Computed values

DFT (r2SCAN) predicts that HfCaO3 (No. 167) has a Hf 5d PDOS per atom integrated over occupied states of 1.8, a centre of gravity of the occupied Hf 5d states with respect to the top of the valence band of -2.87 eV, an O 2p PDOS per atom integrated over occupied states of 5.1 and a centre of gravity of the occupied O 2p states with respect to the top of the valence band of -1.78 eV.
DFT (r2SCAN) predicts that the 237Np Mössbauer effect in NpNaCl5 (No. 15) has a Np Mössbauer isomer shift with respect to NpAl2 of -3 mm/s.
r²SCAN+U predicts that DyCu3Mn4O12 (Im-3) has an interband part of Im ε(ω) at a photon energy of 0.5 eV of 4.4, an interband part of Im ε(ω) at a photon energy of 0.75 eV of 2.1, an interband part of Im ε(ω) at a photon energy of 1 eV of 1.5, an interband part of Im ε(ω) at a photon energy of 1.25 eV of 1.4, an interband part of Im ε(ω) at a photon energy of 1.5 eV of 1.5 and an interband part of Im ε(ω) at a photon energy of 2 eV of 3.8.
PBEsol+D3 gives AlSbSiS (No. 156) a calculated Eg of 0.7 eV.
DFT (r2SCAN) gives Ga4CuBa3 (No. 59) a Ga 4p PDOS per atom integrated over occupied states of 2.7 and a mean energy of the filled gallium 4p states measured from the Fermi level of -1.86 eV.
DFT (PBEsol) gives Pd3PtW2 (No. 25) a formation energy from the elements of -0.2 eV per atom.
r²SCAN+rVV10 gives HgH2PO4 (No. 14) a magnetization M of 0.0 μB per atom.
HSE06+SOC predicts that the Sn0.125Ge0.875–Ge0.46875Si0.53125 heterointerface, strained to Ge (001) has a CBM of Ge0.46875Si0.53125 relative to Sn0.125Ge0.875 of -0.295 eV, a VBM of Sn0.125Ge0.875 relative to Ge0.46875Si0.53125 of 0.557 eV and a calculated Eg(Si0.53125Ge0.46875) of 0.646 eV.
DFT (r2SCAN) predicts that Ga2RuMgBa (No. 123) has a width of the photon-energy range with hyperbolic dispersion of 0.00 eV and a mean ε2 over 800–2500 nm (interband only, no Drude term) of 2.8.
r²SCAN+U gives MnSe2O6(010) surface (No. 14) (terminated by O over O, Se, O and Mn, from the bulk band edges) a surface ionization potential (IP) of 9.4 eV.
r²SCAN+U and HSE06 predicts that Ni3Fe4(PO4)6 (P-1) has a static dielectric constant of 10.
DFT (r2SCAN) gives GaScMgO4 (No. 74) a ΔE(VB1–VB2) of 0.01 eV.
r²SCAN+rVV10 predicts that Sn2Se2S (No. 36) has a density of states at the Fermi energy including spin-orbit interaction of 0.46 per eV per atom.
hybrid DFT (HSE06) gives NaSbTe2 (No. 166) a calculated minimum direct band gap of 1.47 eV. In experiments on NaSbTe2 (alloy, Fm-3m), the band gap is 0.47 eV.
r²SCAN+D4 predicts that C15 ZrCr2 (Fd-3m) (remark: in the listed cell's axes, as a mean over any domains of the calculated I4_1/amd structure) has an elastic tensor component C11 of 151 GPa, an elastic tensor component C12 of 33.6 GPa, an elastic tensor component C13 of 33.6 GPa, an elastic tensor component C33 of 151 GPa, an elastic tensor component C44 of 59.0 GPa and an elastic tensor component C66 of 59.0 GPa.
DFT (r2SCAN) gives Ga2Rh4MnCr (No. 123) a C11 of 341 GPa, a C12 of 99.4 GPa, a C13 of 168 GPa, a C33 of 278 GPa, a C44 of 123 GPa and a C66 of 61.1 GPa.
r²SCAN+rVV10 predicts that amorphous Ge12Te88 (remark: a learned potential made the glass) has a harmonic lattice specific heat CV at 500 K of 0.204 J g⁻¹ K⁻¹ and a harmonic lattice specific heat CV at 600 K of 0.205 J g⁻¹ K⁻¹.
DFT (r2SCAN) predicts that Zr4MgN5 (No. 87) has a relative change in cell parameter a (%) for a relative volume change of 1% of 0.34 and a % change in c per 1% change in cell volume of 0.32.
r²SCAN+rVV10 with HSE06 band edges predicts that a Mg-for-Cu substitution (MgCu) in chalcostibite-type CuSbSe2 has a (+/0) level relative to the valence band maximum of 1.20 eV and a (+/0) level's depth below the conduction band minimum of 0.01 eV.
DFT (r2SCAN) predicts that double perovskite NbScBa2O6 has an incompressibility of 160 GPa.
r²SCAN+U gives ZnNiF4 (C2/c) a mean combined spin moment of each Ni atom and the polarization it induces of 2 μB.
r²SCAN+rVV10 with HSE06 band edges gives tetragonal CuGaS2(110)/cubic BeSe(110) a VBM of CuGaS2 relative to BeSe of 0.40 eV.
DFT (r2SCAN) gives UB12 (No. 225) an intraband plasma frequency of 2.66 eV, a r.m.s. Fermi speed of 3.01 ×10⁵ m/s and a ρ·λ of 22.2 ×10⁻¹⁶ Ω m².
DFT (r2SCAN) predicts that Ir2Al9 (P21/c) has a C11 of 249 GPa, a C12 of 77.0 GPa, a C13 of 51.5 GPa, a C22 of 249 GPa, a C23 of 68.4 GPa and a C33 of 231 GPa.
HSE06, intrinsic part, bands filled at 300 K predicts that Al3Ga2ZnTa2 (No. 115) has a spin Hall conductivity σSH from the HSE06 hybrid functional of -298 ħ/e S/cm and a HSE06 spin Hall conductivity with spin polarization parallel to the spin current of 70 ħ/e S/cm.
DFT (PBEsol) gives Ru2Cu3Pt5Al4 (Amm2) an average volume per atom of 14 Å³ per atom.
hybrid DFT (HSE06) gives C4H4N6S2 (C2/c) a calculated minimum direct band gap of 4.76 eV and a calculated Eg^SOC of 4.72 eV.
MS0 predicts that LiBGeS4 (No. 82) has an average electron effective mass of 1.23 m_0.
r²SCAN+U predicts that FeMgGeO4 (No. 74) has a largest phonon frequency in the Brillouin zone of 782 cm-1, an ωLO,max at Γ of 771 cm-1, an average phonon frequency of 389 cm-1, a Debye temperature ΘD based on the mean phonon frequency ⟨ω⟩ of 745 K, a widest phononic band gap of 116 cm-1 and a phonon zero-point energy EZP of 72.3 meV/atom.
DFT (r2SCAN) gives Mg2Ni3Ga4 (Fmmm) a Mg-site Vzz of -0.47 ×10²¹ V/m², a (Vxx − Vyy)/Vzz at the Mg site of 0.94, a size of the Mg NMR quadrupolar coupling CQ of 2.25 MHz, a highest Mg NQR frequency of 0.602 MHz, a Ga-site Vzz of -7.41 ×10²¹ V/m² and a (Vxx − Vyy)/Vzz at the Ga site of 0.46.
DFT (r2SCAN) gives ZnPtPdMg (No. 119) a Pd 4d PDOS per atom integrated over occupied states of 9.6, a mean energy of the filled palladium 4d states measured from the Fermi level of -3.22 eV, a Pt 5d PDOS per atom integrated over occupied states of 9.4, a mean energy of the filled platinum 5d states measured from the Fermi level of -3.32 eV, a Zn 3d PDOS per atom integrated over occupied states of 10 and a mean energy of the filled zinc 3d states measured from the Fermi level of -7.35 eV.
DFT (r2SCAN) predicts that CoRhP (P4/nmm) has a magnetization M of 0.0 μB per atom.